Crystal, Symmetry, Case, Theory, Remark, Result, observed
Cu2 Ga1 Hf3, "Fd3̄m, No. 227", -, r²SCAN, -, magnetic moment per atom 0.00 μB per atom, -
Al1 Au2 Ca1 Si1, "I4̄m2, No. 119", -, r²SCAN, -, average Bader volume of Ca 14.1 Å³; average Bader volume of Au 30.0 Å³; average Bader volume of Al 7.7 Å³; average Bader volume of Si 16.4 Å³, -
In1 O6 Pb2 Ta1, "C2/m, No. 12", -, r²SCAN, -, E_hull 38 meV/atom; crystal binding energy relative to isolated atoms 5.37 eV/atom; crystallographic density Dx 9.79 g/cm^3; heat of formation with spin-orbit effects included -2.001 eV/atom, -
Ac1 Ce2 Cu1 N4, "Cmcm, No. 63", -, r²SCAN, -, average Bader charge of Ce 1.97 e; average Bader charge of Cu 0.48 e; average Bader charge of Ac 1.99 e; average Bader charge of N -1.60 e, -
Ge2 Hg3 K2 Se8, "Aea2, No. 41", -, r2SCAN+rVV10, -, V/N 28.6 Å³ per atom, volume = 28.50 Å³/atom (diffraction)
hexagonal CuS, -, -, OFR2, -, heat of formation -0.24 eV/atom, formation enthalpy = -53 kJ/mol (hexagonal)
Cl6 Mg1 Mn1 Na2, "R3, No. 146", -, r2SCAN+U, -, E_hull 27 meV/atom; crystallographic density Dx 2.48 g/cm^3, -
O4 Sc1 Ta1, "Pnc2, No. 30", n-type carriers, r2SCAN + spin-orbit coupling, -, (S²σ/τ)_max at T = 300 K 8.5 ×10¹⁰ W/(m K² s); (S²σ/τ)_max at T = 600 K 24 ×10¹⁰ W/(m K² s); (S²σ/τ)_max at T = 900 K 34 ×10¹⁰ W/(m K² s), -
C2H6Zn, P21/c, -, r2SCAN+rVV10, -, heat of formation -0.06 eV/atom, -
K2Mg(H2P2O7)2·2H2O, P-1, -, r²SCAN, -, hole effective mass at 5° from the b axis 20 m0; m* of holes at 12° from the c-axis 27 m0; hole eff. mass (5° from bc-plane normal) 39 m0, -
C6 Hf5 Nb4, "P1, No. 1", -, r²SCAN, doubtful: it includes the strain energy of another functional's geometry, enthalpy of mixing ΔH_mix from the R3̄m end members Hf₃C₂ and Nb₃C₂ -21.37 meV/atom, -
Br2 Cs2 Hg1 I2, "P2₁/m, No. 11", -, r2SCAN+rVV10, -, V/N 42.7 Å³ per atom, -